Calculated properties

We ran r²SCAN on Mn2Pd3Cu [Pmmm] and found that its modulus of rigidity (G) is 63.7 GPa, its E is 168 GPa, its ν is 0.31, its mass density is 9.57 g cm⁻³, its bulk modulus under hydrostatic loading is 151 GPa and its universal anisotropy index A^U is 1.3.
We ran r²SCAN on CaAg4Al6 [P-6m2] and found that its formation enthalpy is -0.14 eV per atom.
We ran TPSS on GaAl4Sb5 [I-4m2] and found that its conduction-band effective mass is 0.15 mₑ.
We ran r2SCAN+U on Ra2PuSnO6 [Fm-3m] and found that its formation enthalpy is -2.92 eV per atom.
We ran r²SCAN on Cs2HgBr4 [Pnma] and found that its magnetic moment per atom is 0.00 Bohr magnetons per atom.
When V3AsTe3 [P6_3/m] is calculated with r²SCAN, the electron occupation of the 5s subshell per tellurium atom is 1.8, the occupied Te 5s band center relative to the valence band maximum is -11.24 eV, the electron occupation of the 5p subshell per tellurium atom is 4.4 and the occupied Te 5p band center relative to the valence band maximum is -2.88 eV.
We ran HSE on β-Si3N4 (temperature: 300, grain: 1) and found that its largest principal value of the lattice thermal conductivity tensor at 300 K (HSE06, phonon BTE) is 325.25 W/(m K), its isotopically pure mean κ_L at 300 K (HSE06, BTE) is 210.91 W/(m K), its relative contribution of four-phonon processes to the scattering of heat-carrying modes at 300 K, from the Boltzmann transport equation with HSE06 is 1.8 %, its Λ at κ_cum/κ_L = 0.5 (HSE06 phonon BTE, 300 K) is 240.3 nm, its κ_lat (a axis, 300 K, HSE06 BTE) is 137.87 W/(m K) and its HSE06-BTE κ_l ∥ b at 300 K is 137.87 W/(m K). When it is measured, the thermal conductivity is 69 W/(m K) (in the basal plane, 300 K).
When RhPt5Ru4 [P4/mmm] is calculated with MACE-MPA-0 (machine-learned potential), the average volume per atom is 14.7 Å^3/atom.